Reported measurements

Q: What unit-cell volume has been measured for AlB5H10C2N2O10 (Pc, Z = 2, 293 K, diffraction)?
A: 560.3 Å³, or 9.34 Å³ per atom.

Task: give the experimental result for SrMgSnSe4 (Fdd2, 224 atoms per cell, 293 K, diffraction).
Answer: unit-cell volume 6376 Å³, or 28.47 Å³ per atom

Task: give the experimental result for Cu2ZnSnS4 (I-4, 16 atoms per cell, powder X-ray diffraction).
Answer: unit-cell volume 319.8 Å³, or 19.99 Å³ per atom

Task: give the experimental result for Cu3NbSe4 (P-43m, Z = 1, powder XRD).
Answer: unit-cell volume 180.8 Å³, or 22.61 Å³ per atom

Task: give the experimental result for CuGaO2 (R-3m, hexagonal axes, Z = 3, powder).
Answer: unit-cell volume 131.2 Å³, or 10.93 Å³ per atom

Q: What unit-cell volume has been measured for Al7Te10 (R32, hexagonal axes, 102 atoms per cell, crystal structure determination)?
A: 3218 Å³, or 31.55 Å³ per atom.

Q: What unit-cell volume has been measured for Mg(OH)2 (brucite, P-3m1, 5 atoms per cell, 299 K, X-ray diffraction)?
A: 40.9 Å³, or 8.18 Å³ per atom.

Q: What unit-cell volume has been measured for CeIn7Pt2 (I4/mmm, 20 atoms per cell, polycrystal, powder X-ray diffraction)?
A: 457.5 Å³, or 22.87 Å³ per atom.

Q: What unit-cell volume has been measured for Ge3N4 (α, P31c, 28 atoms per cell)?
A: 345 Å³, or 12.32 Å³ per atom.

Task: give the experimental result for InPH4O6 (Pbca, 96 atoms per cell, diffraction).
Answer: unit-cell volume 930.2 Å³, or 9.69 Å³ per atom

Q: What unit-cell volume has been measured for Na2PSe3 (Cmce, Z = 8)?
A: 1270 Å³, or 26.46 Å³ per atom.

Q: What unit-cell volume has been measured for TaB2 (hexagonal, P6/mmm, 3 atoms per cell)?
A: 26.64 Å³, or 8.88 Å³ per atom.

Q: What unit-cell volume has been measured for MgCo6P4 (P-6m2, Z = 1, X-ray diffraction)?
A: 127.9 Å³, or 11.62 Å³ per atom.

Task: give the experimental result for CoRh2O4 (Fd-3m, 56 atoms per cell, powder, diffraction).
Answer: unit-cell volume 613 Å³, or 10.95 Å³ per atom

Task: give the experimental result for Ni20Fe3B6 (Cr23C6 type (tau), Fm-3m, Z = 4, metastable).
Answer: unit-cell volume 1158 Å³, or 9.98 Å³ per atom

Q: What unit-cell volume has been measured for LaZn11 (BaCd11 type, I41/amd, 48 atoms per cell, X-ray powder diffraction)?
A: 783.6 Å³, or 16.33 Å³ per atom.